DFT results

CuMn(CO3)2 [P21/c] was studied in r²SCAN+U (remark: the magnetic order is undecided), where its largest local moment equals 4.27 μ_B, its net magnetization equals 0.47 T and its magnetic energy difference ΔE = E_other − E_FM (lowest-energy other order) equals -17 meV per magnetic atom.
Within PET-OMAD-S (machine-learned potential), Ga3AlP4 [R3m] (remark: without LO-TO splitting) is found to have a highest optical phonon frequency at Γ of 439 cm-1.
tetragonal RbNaCo2O4 [I-4, no. 82] was studied in r2SCAN, where its crystallographic density D_x equals 4.18 g/cm^3, its decomposition energy (negative if stable) equals 118 meV per atom and its atomisation energy per atom equals 4.22 eV per atom.
Within PBE, orthorhombic NaBH4 [Ama2, no. 40] is found to have a ΔH_f of -0.31 eV per atom. Measurements on NaBH4 (cubic, Fm-3m) find a formation enthalpy of -183.3 kJ/mol, or -0.3166 eV/atom (298 K).
Within PBE+D3(BJ), monoclinic SnPtS4 [P2/m, no. 10] (remark: doubtful) is found to have an ε_∞ (isotropic average) of 12.33 and a n_∞ (orientational average) of 3.512.
rhombohedral MgCrNb2O6 [R3, no. 146] was studied in r2SCAN, where its ΔH_f equals -2.54 eV per atom.
3C-SiC [F-43m, no. 216] (+3% biaxial strain in the (110) plane, other dimensions held) was studied in LDA, where its m_h* (harmonic average over directions) equals 0.495 m0. Measurements on unstrained SiC (3C, F-43m) find a hole mass of 0.45 m_e.
Within PET-OMAD-S (machine-learned potential), bcc Nb (at 6 GPa) is found to have a Voigt–Reuss–Hill shear modulus of 25.33 GPa, a VRH-averaged elastic modulus E of 72.35 GPa, an elastic modulus C11 of 222.9 GPa, an elastic modulus C12 of 141.1 GPa, an elastic modulus C44 of 18.19 GPa and a Voigt-Reuss-Hill Poisson ratio ν_VRH of 0.428. Measurements on Nb (Im-3m) at ambient pressure find a C12 of 138.7 GPa (single crystal, 300 K), a C44 of 28.4 GPa (single crystal, 298 K) and a Poisson's ratio of 0.38 (annealed). Measurements on Nb (bcc, Im-3m) at ambient pressure find a shear modulus of 39 GPa and a Young's modulus of 104.9 GPa (polycrystal, 298 K). Measurements on Nb (cubic, Im-3m) at ambient pressure find a C11 of 246 GPa (single crystal, 298 K).
hexagonal Sc2BeSi3 [P6/mmm, no. 191] was studied in r2SCAN, where its crystallographic density D_x equals 3.23 g/cm^3, its atomisation energy per atom equals 4.89 eV per atom and its total DOS at the Fermi energy equals 0.18 per eV per atom.
Within r2SCAN, KTcO(PO4) [C2/c] is found to have a largest local moment of 1.61 μ_B and a net magnetization of 0.35 T.
orthorhombic LiTaS3 [Cmcm, no. 63] was studied in r2SCAN, where its crystallographic density D_x equals 5.48 g/cm^3 and its atomisation energy per atom equals 4.88 eV per atom.
Within PBEsol, Reuss's bound at 300 K, Rh3Te4 [C2/m] is found to have a B_R (300 K, PBEsol) of 97 GPa.
triclinic InGa2AlSb4 [P1, no. 1] was studied in LDA, where its calculated energy gap between occupied and unoccupied states equals 0.038 eV.
Within r²SCAN+U, monoclinic CrVF5 [C2/c, no. 15] is found to have a maximum spin polarization of the current over all directions of 0.0 %, a maximum altermagnetic spin splitting of 0.00 eV, an average altermagnetic spin splitting of 0.000 eV and an energy of the lowest non-altermagnetic order relative to the lowest altermagnetic order of -6.2 meV per magnetic atom.
tetragonal TlBa2O3F [I4mm, no. 107] was studied in r²SCAN+rVV10, where its calculated lowest direct bandgap equals 1.98 eV.
Within PBEsol, monoclinic HfSnC2 [Cm, no. 8] (remark: doubtful) is found to have a m_h* (harmonic average over directions) of 3.102 m0.
hexagonal CaAuSi [P63/mmc, no. 194] was studied in r²SCAN+rVV10, where its volume per atom equals 21.6 Å^3/atom.
B20 CoSi was studied in PBEsol, where its crystallographic density D_x equals 6.846 g/cm^3, its nearest-neighbor distance averaged over all atoms equals 2.297 Å, its lattice constant a equals 4.387 Å and its average distance from the Co site to its 13 nearest neighbors equals 2.511 Å. In the lab, CoSi (P213) shows a density of 6.592 g/cm³ (FeSi type, X-ray) and a = 4.447 Å (FeSi type (B20), X-ray diffraction).
Within PBEsol, fcc Ir [Fm-3m, no. 225] (at 12 GPa) is found to have a volume per atom of 13.7 Å^3/atom. Experimentally, Ir (Fm-3m) at ambient pressure has a volume of 14.15 Å³/atom (diffraction).
Within LDA, rhombohedral Zr2N2ClBr [R3m, no. 160] is found to have a m_h* (harmonic average over directions) of 0.961 m0, a Voigt–Reuss–Hill shear modulus of 27.26 GPa, a VRH-averaged elastic modulus E of 71.00 GPa, an elastic modulus C11 of 189.1 GPa and an elastic modulus C12 of 85.71 GPa.
tetragonal Al4AsP3 [P-4m2, no. 115] was studied in PET-MAD-S 1.6 (machine-learned potential), where its volume per atom equals 21.1 Å^3/atom.
tetragonal BaSr2Ti2O7 [I4/mmm, no. 139] was studied in HSE06, where its calculated energy gap equals 3.34 eV.
perovskite NaVF3 was studied in r²SCAN+U, where its ΔH_f equals -3.01 eV per atom.
Within r²SCAN+rVV10, tetragonal ThZrSb [P4/nmm, no. 129] is found to have a crystallographic density D_x of 9.16 g/cm^3, a decomposition energy (negative if stable) of -44 meV per atom, an atomisation energy per atom of 5.84 eV per atom and a total DOS at the Fermi energy of 0.59 per eV per atom.